First-principles data

r²SCAN+rVV10 run on ordered Mg0.4Cd0.6Te0.2S0.8 (I-4m2) finished: calculated smallest direct band-gap energy Eg,dir = 1.47 eV, calculated band-gap energy (incl. SOC) = 1.25 eV
HSE06 hybrid DFT run on GdAlO3 perovskite finished: calculated smallest direct band-gap energy Eg,dir = 6.83 eV [measured: optical gap 7.08 eV (host exciton energy)]
r²SCAN+rVV10 run on C40H20F10O6 (P-1) finished: calculated smallest direct band-gap energy Eg,dir = 2.07 eV
HSE06 hybrid DFT run on Fr2KInF6 (Fm-3m) finished: calculated smallest direct band-gap energy Eg,dir = 7.72 eV, calculated band-gap energy (incl. SOC) = 7.25 eV, calculated min. direct gap (incl. SOC) = 7.25 eV